Computed values

FrCrV₂O₇ (P2/c) by r²SCAN + SOC -> spin part of the magnetisation 0.23 T
YCo₉Si₄ (I4/mcm) by r²SCAN + SOC -> spin part of the magnetisation 0.69 T; vs lab value: net moment 0.114 μB/atom (roughly, at 2 K, from an Arrott plot of magnetisation, on a polycrystal)
Ir₂CoSi (Cmcm) by r²SCAN + SOC -> spin part of the magnetisation 0.52 T
SrCuCr₂O₈ (P-1) by r²SCAN + SOC -> spin part of the magnetisation 0.08 T
Mn₃Zr₃S₈ (R-3m) by r²SCAN + SOC -> spin part of the magnetisation 0.14 T
Hf₄Fe₂Al₅ (P2/m) by r²SCAN + SOC -> spin part of the magnetisation 0.10 T
Ni₅PtZn₂ (Cmmm) by r²SCAN + SOC -> spin part of the magnetisation 0.35 T
CsGd(SO₄)₂ (P-3) by r²SCAN + SOC -> spin part of the magnetisation 0.37 T
CuRhVS₄ (Imma) by r²SCAN + SOC -> spin part of the magnetisation 0.12 T
Ca₂Co₂P₂N (C2/m) by r²SCAN + SOC -> spin part of the magnetisation 0.18 T
VCoNiRh (Pmmm) by r²SCAN + SOC -> spin part of the magnetisation 0.21 T
BaEu(OH)₂Cl₂ (P3m1) by r²SCAN + SOC -> spin part of the magnetisation 0.51 T
FeNbTe₂ (P2₁/c) by r²SCAN + SOC -> spin part of the magnetisation 0.24 T
VSbO₄ (I4₁md) by r²SCAN + SOC -> spin part of the magnetisation 0.35 T
Mn₂FeNi (I-4m2) by r²SCAN + SOC -> spin part of the magnetisation 0.67 T
InVF6 (R-3) by r²SCAN + SOC -> spin part of the magnetisation 0.21 T